RuLaBa2O6 (R-3) was studied in SevenNet-0 (machine-learned potential) (remark: not the ground state; without LO-TO splitting), where its ω_max(Γ) equals 698 cm⁻¹.

Within DFT-r2SCAN, SnAuLa3S7 (P6_3) (remark: without LO-TO splitting) is found to have an ω_max(Γ) of 387 cm⁻¹.

Within r2SCAN+U, Nb4MnO12 (P1) (remark: without LO-TO splitting) is found to have an ω_max(Γ) of 954 cm⁻¹.

Within DFT-PBEsol, Co2CuAl3 (Cmmm) (remark: without LO-TO splitting) is found to have an ω_max(Γ) of 359 cm⁻¹.

MgRb2CsBr5 (Immm) was studied in r2SCAN+D3(BJ)-ATM (remark: without LO-TO splitting), where its ω_max(Γ) equals 242 cm⁻¹.

monoclinic gallium sesquisulfide (Cc) was studied in DFT-r2SCAN (remark: without LO-TO splitting), where its ω_max(Γ) equals 405 cm⁻¹. As measured, it has a highest zone-centre phonon of 407 cm⁻¹ (powder, Raman scattering).

C4H6NiO6 (P2_1/c) was studied in r2SCAN+U+rVV10 (remark: without LO-TO splitting), where its ω_max(Γ) equals 3141 cm⁻¹.

PtBa2 (R-3m) was studied in r2SCAN+rVV10 (remark: without LO-TO splitting), where its ω_max(Γ) equals 105 cm⁻¹.

ZnPt2Sc (I4/mmm) was studied in MACE-MPA-0 (machine-learned potential) (remark: without LO-TO splitting), where its ω_max(Γ) equals 247 cm⁻¹.

Within DFT-HSE06, tin(II) sulfide (SnS) (Fm-3m) (in the unit cell of ZnS) (remark: without LO-TO splitting) is found to have an ω_max(Γ) of 250 cm⁻¹.

Within DFT-PBEsol, rhombohedral potassium niobium oxide ((0001) plane strained biaxially by +2%, remaining dimensions unchanged) (remark: without LO-TO splitting) is found to have an ω_max(Γ) of 568 cm⁻¹. Experimentally, unstrained KNbO3 (R3m) has a highest zone-centre phonon of 600 cm⁻¹ (A1(TO) frequency).

ZnMgGeS4 (I-4) (uniaxial [110] strain of -1.2%) was studied in DFT-r2SCAN (remark: without LO-TO splitting), where its ω_max(Γ) equals 390 cm⁻¹.

rubidium tetraperoxoniobate (Rb3Nb(O2)4) (I-42m) was studied in DFT-r2SCAN (remark: without LO-TO splitting), where its ω_max(Γ) equals 910 cm⁻¹. Measurements on it find a highest zone-centre phonon of 838 cm⁻¹ (powder, Raman).

Within DFT-r2SCAN, Ge2BiAsTe5 (Cm) (remark: without LO-TO splitting) is found to have an ω_max(Γ) of 192 cm⁻¹.

ZnMoO4 (P2/c) (-4.5% biaxial strain in the (100) plane) was studied in DFT-HSE06 (remark: without LO-TO splitting), where its ω_max(Γ) equals 927 cm⁻¹. Experimentally, unstrained ZnMoO4 (P2/c) has a highest zone-centre phonon of 878 cm⁻¹ (powder, FT-Raman).

W4Ta2Ti (C2/m) was studied in PET-OMAD-S (machine-learned potential) (remark: without LO-TO splitting), where its ω_max(Γ) equals 249 cm⁻¹.

Within DFT-r2SCAN, ordered TiP0.25Sb0.75 (Cmmm) (remark: without LO-TO splitting) is found to have an ω_max(Γ) of 433 cm⁻¹.

AlGa3In3As7 (R3m) was studied in DFT-PBEsol (remark: without LO-TO splitting), where its ω_max(Γ) equals 357 cm⁻¹.

AlInBP3 (P3m1) was studied in DFT-PBEsol (remark: without LO-TO splitting), where its ω_max(Γ) equals 700 cm⁻¹.

Within r2SCAN+rVV10, SnSTe (C2/m) (ε_biax = -1.6% in the (100) plane) (remark: without LO-TO splitting) is found to have an ω_max(Γ) of 296 cm⁻¹.

Within DFT-PBEsol, NiRh2CoLa2 (C2/m) ([010] axis strained by +1.6%, remaining dimensions unchanged) (remark: without LO-TO splitting) is found to have an ω_max(Γ) of 238 cm⁻¹.

Within DFT-PBE, potassium lead chloride (KPb2Cl5) (P2_1/c) (remark: it relaxed far from the starting structure; without LO-TO splitting) is found to have an ω_max(Γ) of 205 cm⁻¹.

Within DFT-r2SCAN, Zr4CO (P2/m) (remark: without LO-TO splitting) is found to have an ω_max(Γ) of 562 cm⁻¹.

SnZr4C2As (P-6m2) was studied in PET-OMAD-S (machine-learned potential) (remark: without LO-TO splitting), where its ω_max(Γ) equals 548 cm⁻¹.

RuIr (Pm-3m) was studied in DFT (LDA) (remark: doubtful; without LO-TO splitting), where its ω_max(Γ) equals 183 cm⁻¹.

SnIrZrLi (F-43m) was studied in PET-OMat-S (machine-learned potential) (remark: without LO-TO splitting), where its ω_max(Γ) equals 364 cm⁻¹.

AuBaF6 (P-1) was studied in DFT-r2SCAN (remark: without LO-TO splitting), where its ω_max(Γ) equals 573 cm⁻¹.

A sheet of SnS2 was studied in SevenNet-0 (machine-learned potential) (remark: without LO-TO splitting), where its ω_max(Γ) equals 274 cm⁻¹.

Within DFT (LDA), aluminum diboride (AlB2) (P6/mmm) (in the unit cell of MgB2) (remark: without LO-TO splitting) is found to have an ω_max(Γ) of 943 cm⁻¹. In the lab, unstrained AlB2 (hexagonal AlB2-type, P6/mmm) shows a highest zone-centre phonon of 980 cm⁻¹ (Raman scattering).

HP-bismuth(III) oxide (P31c) was studied in DFT-HSE06 (remark: without LO-TO splitting), where its ω_max(Γ) equals 583 cm⁻¹.

MgZnSeS (P3m1) was studied in DFT-r2SCAN (remark: without LO-TO splitting), where its ω_max(Γ) equals 349 cm⁻¹.

bismuth diselenide (BiSe2) (C2/m) was studied in r2SCAN+rVV10 (remark: without LO-TO splitting), where its ω_max(Γ) equals 265 cm⁻¹.